At the r2SCAN level, La4IrIn2 (C2/m) shows a second-order elastic constant C44 of 27.6 GPa, a second-order elastic constant C55 of 11.3 GPa, a second-order elastic constant C66 of 15.6 GPa, a second-order elastic constant C15 of -0.4 GPa, a second-order elastic constant C25 of -3.4 GPa and a second-order elastic constant C35 of -2.6 GPa.
At the HSE06 level, wurtzite SiC ([1-100]–[11-20] shear strain: +1.5%) shows a theoretical lowest direct band-gap energy E_dir of 5.094 eV. As measured, unstrained SiC (cubic, F-43m) has a smallest direct gap of 6.0 eV (300 K).
According to r²SCAN+rVV10, C6H12N2O4Pd (P-1) has a second-order elastic constant C11 of 24.2 GPa, a second-order elastic constant C12 of 13.5 GPa, a second-order elastic constant C13 of 14.9 GPa, a second-order elastic constant C22 of 29.9 GPa, a second-order elastic constant C23 of 9.3 GPa and a second-order elastic constant C33 of 47.1 GPa.
According to r2SCAN, Pd3Au (Pmmn) has a theoretical band-gap energy of 0.00 eV.
At the r²SCAN+rVV10 with HSE06 band edges level, a Mo0.5W0.5Te2/WS2 van der Waals heterostructure shows an electron barrier from WS2 into Mo0.5W0.5Te2 of 0.151 eV.
According to r2SCAN, WO(P2O7) (Pnma) has an energy above the convex hull of 23 meV per atom, an E_coh of 5.65 eV per atom, a theoretical density of 4.00 g/cm^3 and a ΔHf (incl. SOC) of -2.234 eV per atom.
According to r²SCAN+rVV10 with HSE06 band edges, the thortveitite-type In2Si2O7(110)/cubic PbTiO3(100) interface has a hole barrier from In2Si2O7 into PbTiO3 of -2.24 eV and an electron barrier from PbTiO3 into In2Si2O7 of -0.166 eV.
According to MACE-MPA-0 (machine-learned potential), NaBi2 (Fd-3m) has a polycrystalline longitudinal sound velocity of 2.368 km/s, a vt (polycrystal) of 0.999 km/s and a ΘD (elastic) of 103.7 K.
According to r²SCAN+U, Rb2RaU2O7 (I4/mmm) has an abs(m_spin) on U (SOC) of 0.79 μB.
At the r2SCAN level, orthorhombic CoTe2 (Pnnm) shows a theoretical fundamental gap including spin–orbit effects of 0.00 eV. Measurements on it find a band gap of 0 eV (a metal, no gap).
At the r2SCAN level, Cr as a dilute alloying solute in V2IrB2 (Pnnm) (remark: it replaces V; with a chemical potential of -1.17 eV for the replaced atom) shows an enthalpy of solution from the pure element of -0.12 eV.
At the r2SCAN level, MgVO(AsO4) (P212121) (at T = 600 K) shows a 50% thermal conductivity accumulation frequency at 100 nm grain size of 77 cm⁻¹ and a 90% thermal conductivity accumulation frequency at 100 nm grain size of 382 cm⁻¹.
At the BEEF-vdW level, LaY2F3At6 (Cm) shows a theoretical lowest direct band-gap energy E_dir of 1.988 eV.
At the r2SCAN level, CaAu2 (Imma) shows a maximum phonon energy of 26 meV.
At the r²SCAN + spin-orbit coupling level, arsenopyrite-type RhSb2 shows a spin splitting ΔEVB of 0.00 meV, a valence-band spin-splitting coefficient α of 0.00 eV Å, a spin splitting of the conduction band of 0.00 meV and a spin-splitting strength α in the conduction band of 0.00 eV Å.
At the PBEsol level, AlB2-type ZrB2 shows a volume of 10.1 Å³/atom. Measurements on ZrB2 (P6/mmm) find a volume of 10.18 Å³/atom (diffraction).